Simulation summary

HgNa2S2 (I4/mmm)
functional: r²SCAN+rVV10
average volume per atom: 25.3 Å³/atom

fcc Pb
functional: DFT (PBE)
average volume per atom: 31.9 Å³/atom
lab value: volume = 30.33 Å³/atom (diffraction)

BaAu2H2 (R3m)
functional: a learned potential, on a structure that the potential relaxed and DFT didn't
MLIP-relaxed volume (no DFT relaxation): 19.68 Å³/atom
MLIP formation energy (MLIP-relaxed structure, no DFT relaxation): -0.331 eV/atom
MLIP energy above competing phases (MLIP-relaxed structure, no DFT relaxation): 85 meV/atom

La3Ge6N11 (P4bm)
functional: DFT (r2SCAN)
magnetic moment: 0.00 μ_B/atom

PbTh2Sb (R-3m)
functional: PBEsol with the coupling to phonons
Sommerfeld coefficient: 7.29 mJ/(mol K²)

BeNH (P6/m)
functional: r²SCAN+rVV10
average volume per atom: 6.9 Å³/atom

as-grown Si:Ga (Ga concentration 10^20 cm⁻³, growth at 500 °C)
functional: r²SCAN
remark: an upper limit
log10 of the compensating charge density in cm⁻³: 12

RuN2 (Pnnm)
functional: DFT (PBE)
theoretical density: 7.85 g/cm3
decomposition energy ΔE_d (compound minus competing phases): 377 meV/atom
atomization energy per atom: 5.40 eV/atom
N(E_F): 0.38 per eV per atom

MnLi2P (P4/nmm)
functional: DFT (r2SCAN)
magnetic moment: 0.00 μ_B/atom

dolomite-type CaB2SnO6
functional: HSE06@PBE
computed band gap E_g: 5.84 eV

InP3 (R-3m)
functional: DFT (r2SCAN)
intrinsic resistivity at 300 K: 78.5 uOhm cm

Ge2SbGaTe5 (P3m1)
functional: r²SCAN+rVV10
density of states N(E) averaged over approximately E_F ± 0.4 eV: 0.342 states/eV per atom